| compound | space group | case | observed | functional | result |
|---|---|---|---|---|---|
| WMgO₄ | I4₁/amd, #141 | (1 1 0) facet, 9.5 Å film | - | DFT-LDA | CBM depth below vacuum 3.88 eV |
| BiCdCaSrAs | Cmc2₁, #36 | - | - | hybrid DFT (HSE06) | total magnetic moment per atom 0.00 μ_B/atom |
| Ca₂Sr₃Ge₃ | I4cm, #108 | - | - | DFT (r2SCAN) | total magnetic moment per atom 0.00 μ_B/atom |
| Tl₂CsF₃ | P3̄m1, #164 | - | - | G0W0 from r2SCAN (with r2SCAN's spin-orbit coupling added) | theoretical spin-orbit-corrected G0W0 minimum direct gap 5.11 eV; theoretical difference between the direct and fundamental band gaps (G0W0+SOC) 0.03 eV |
| Cu₂BaSe₂ | I4/mmm, #139 | -1.5% biaxial strain in the (001) plane | unstrained Cu2BaSe2 (I4/mmm): volume 21.52 Å³/atom (diffraction) | DFT (PBE) | atomic volume 21.7 Å^3/atom |
| Li₃B₅O₉ | P2₁2₁2₁, #19 | - | - | DFT (r2SCAN) | calculated density 2.37 g/cc; energy above the convex hull of competing phases 67 meV atom⁻¹; cohesive energy 6.12 eV atom⁻¹ |
| SiC: 4H-SiC with 3 C and 1 H added, and 1 Si removed, in charge state +1, structure 75eabe | - | - | - | PBEsol | energy referenced to the starting point -9.58 eV |
| SnHgTl₂S₄ | I4̄2m, #121 | - | density 6.876 g/cm³ (tetragonal, calculated from X-ray cell) | DFT (r2SCAN) | calculated density 6.74 g/cc; energy above the convex hull of competing phases 10 meV atom⁻¹; cohesive energy 2.89 eV atom⁻¹ |